Calculated properties

szomolnokite (FeSO4·H2O) | optB88-vdW | isotropic shear modulus: 25.4 GPa | isotropic Young's modulus: 65.8 GPa | isotropic Poisson's ratio: 0.296 | elastic constant C11: 128 GPa | elastic constant C12: 59.2 GPa | elastic constant C13: 34.9 GPa
K2TeCl4 [I4/mmm] | SevenNet-l3i5 (machine-learned potential) | formation energy: -1.36 eV/atom
Ca2YRuO6 [P21/c] | r²SCAN | electrons per atom (filled shells, Y 4d): 1.3 | band centre from the valence band top (filled shells, Y 4d): -3.10 eV | electrons per atom (filled shells, Ru 4d): 5.5 | band centre from the valence band top (filled shells, Ru 4d): -4.18 eV | electrons per atom (filled shells, O 2p): 5.0 | band centre from the valence band top (filled shells, O 2p): -2.55 eV
Bi4Ba6O [P4/mnc] | r²SCAN+rVV10 shifted to the HSE06 gap | theoretical onset above band gap: 0.13 eV | onset of direct absorption at 10 per μm: 0.69 eV | direct absorption at 589 nm: 28 per μm | efficiency of an ideal solar cell 0.5 μm thick by direct absorption: 3.5 %
Zn3In2Se6 [R3] | r²SCAN+rVV10 | mean on site force constant (Zn): 95 N/m | mean on site force constant (In): 147 N/m | mean on site force constant (Se): 127 N/m
P2O5 [Fdd2] | r²SCAN+rVV10 | volume: 12.3 Å³/atom; vs experimental value: volume = 12.45 Å³/atom (diffraction)
AgZn3GaS5 [P1] | r²SCAN+rVV10 | shear modulus: 29 GPa | Young's modulus: 77 GPa
SnMg14Y [Amm2] | r²SCAN | states at the Fermi level: 0.42 per eV per atom
Ni7Ge4 [Imm2] | r²SCAN | formation energy: -0.24 eV/atom
Mn2Co3Al [P-3m1] | r²SCAN (remark: the magnetic order is undecided) | net magnetic moment: 1.34 μB/atom
CoPtNi2Al4 [P4mm] | SevenNet-0 (machine-learned potential) (remark: without LO-TO splitting) | highest zone-center phonon frequency: 325 cm-1
Pd2SrAs2 [I4/mmm] | the RPA on formation and cohesion (on r²SCAN's orbitals) | cohesive energy by the RPA: 3.67 eV per atom
PtGeS4 [C2/m] | r²SCAN+rVV10 | mean on site force constant (Pt): 385 N/m | mean on site force constant (Ge): 177 N/m | mean on site force constant (S): 162 N/m
P6/mmm LaGa2(10-11) on F-43m InP(110) | r²SCAN+rVV10 (remark: this method failed a lab check: work of separation) | work of separation: 1.53 J/m²
SrAs2Se2S2 [P1] | optB88-vdW | formation energy: -0.74 eV/atom
AuNb5 [P4/mmm] | r²SCAN | lowest optical phonon at the zone centre (negative if imaginary): 58.78 cm⁻¹
Al7Pd3 [Im-3m] | r²SCAN | bulk modulus: 119 GPa
Ru2CoCr [P4/mmm] | r²SCAN | reflectance (450 nm): 66 % | reflectance (550 nm): 66 % | reflectance (633 nm): 65 % | reflectance (650 nm): 65 %
TaTi4Hf3N8 [R-3m] | r²SCAN | theoretical band gap with spin-orbit coupling: 0.00 eV
Co2PtSn4 [R-3m] | r²SCAN | field gradient Vzz (Co): -3.51 ×10²¹ V/m² | field gradient's asymmetry (Co): 0.36 | quadrupole coupling size (Co): 35.7 MHz | highest NQR line (Co): 7.55 MHz
aluminium selenate [R-3], temperature: 300, mass of: Se, mass: 32.1 | Boltzmann equation in r²SCAN, with Se's mass set to 32.1 | mean lattice thermal conductivity at 300 K by the Boltzmann equation in r2SCAN, with one element's mass changed: 2.43 W/(m K) | lattice thermal conductivity in its best direction at 300 K by the Boltzmann equation in r2SCAN, with one element's mass changed: 2.55 W/(m K) | lattice thermal conductivity in its worst direction at 300 K by the Boltzmann equation in r2SCAN, with one element's mass changed: 2.17 W/(m K) | ratio of the best direction's lattice thermal conductivity to the worst's at 300 K by the Boltzmann equation in r2SCAN, with one element's mass changed: 1.17 | mean lattice thermal conductivity with one isotope of each element at 300 K by the Boltzmann equation in r2SCAN, with one element's mass changed: 2.43 W/(m K) | mean width of the phonons, as a share of their frequency, at 300 K by the Boltzmann equation in r2SCAN, with one element's mass changed: 2.70 %
Ga2VTi3N2(0001) surface [P3m1] | the study of adsorption in HSE06+D4 (starting from r²SCAN's structures) | adsorption energy of H by HSE06+D4: -1.58 eV
Co3N [P6322], -1.6% biaxial strain in the (10-10) plane | r²SCAN | density of states within about 0.2 eV of the Fermi level: 0.917 states/eV per atom | spin polarisation near the Fermi level: -64.14 % | largest spin moment on one atom: 1.306 μB
Ga2Zn2ZrSc [P-3m1] | r²SCAN | interband ε2 (0.5 eV): 40 | interband ε2 (0.75 eV): 42 | interband ε2 (1 eV): 31 | interband ε2 (1.25 eV): 26 | interband ε2 (1.5 eV): 22 | interband ε2 (2 eV): 17